Computed values

| formula | symmetry | case | functional | remark | result | experiment |
|---|---|---|---|---|---|---|
| MnInGaO4 | Imma | - | r2SCAN+U shifted to the HSE06 gap | - | theoretical onset–gap separation (E_onset − E_gap) 1.27 eV; direct absorption edge (α = 10 μm⁻¹) 4.10 eV; 589 nm absorption coefficient due to k-conserving transitions 0.34 per μm; ideal PCE at 0.5 μm absorber thickness (direct transitions only) 9.5 % | - |
| Nb3Ag2 | I4/mmm | - | r2SCAN+rVV10 | - | shear modulus of elasticity 62 GPa; Young's modulus 164 GPa | - |
| CaLa2PtO6 | P21/c | - | r2SCAN meta-GGA | - | abs(C_Q) for La 63.3 MHz; position of the highest-frequency peak in the lanthanum NQR spectrum 13.5 MHz | - |
| GaAlP2 | R3m | - | r2SCAN meta-GGA | - | average on-site force constant of Ga 167 N/m; average on-site force constant of Al 185 N/m; average on-site force constant of P 202 N/m | - |
| Ta3Co2Rh3 | Cmmm | - | DFT-LDA | doubtful: it includes the strain energy of another functional's geometry | ΔE_f -0.4 eV atom⁻¹ | - |
| CrFeCo2 | P4/mmm | - | r2SCAN meta-GGA | - | PDOS(E_F) of chromium 3d orbitals per eV per atom of Cr 0.49; PDOS(E_F) of iron 3d orbitals per eV per atom of Fe 0.25; PDOS(E_F) of cobalt 3d orbitals per eV per atom of Co 0.88 | - |
| RbLi2MoBr8 | P-1 | - | r2SCAN+U+rVV10 | - | magnetic moment 0.1 Bohr magnetons per atom | - |
| RbLaSe2 | R-3m | - | r2SCAN+rVV10 | - | V/N 34 Å³ per atom | volume = 33.60 Å³/atom (153 K, diffraction) |
| ZnInGaO4 | R3m | Li interstitial defect, under the most favorable growth conditions for the defect | r2SCAN with HSE06 band edges | - | ΔH_f (E_F = E_VBM + E_g/2) -0.19 eV | - |
| K4Er3ScO8 | R-3m | Zr substituting for Er, under the most favorable growth conditions for the defect | r2SCAN with HSE06 band edges | further charges may be stable | defect formation energy of the +1 charge state for E_F at the valence band edge -3.95 eV; defect formation energy of the 0 charge state for E_F at the valence band edge 0.66 eV | - |
| Mg2Ag2Bi | P4/mbm | - | r2SCAN meta-GGA | - | number of electrons in occupied 4d states per Ag atom 9.9; centre of gravity of the occupied Ag 4d states with respect to the Fermi energy -5.40 eV; number of electrons in occupied 6s states per Bi atom 1.9; centre of gravity of the occupied Bi 6s states with respect to the Fermi energy -11.21 eV; number of electrons in occupied 6p states per Bi atom 3.9; centre of gravity of the occupied Bi 6p states with respect to the Fermi energy -3.24 eV | - |
| ordered Sn0.5Ge0.5O2 | P2/c | (0 1 0)-oriented surface | r2SCAN meta-GGA | - | specific surface energy 1.4 J/m^2 | - |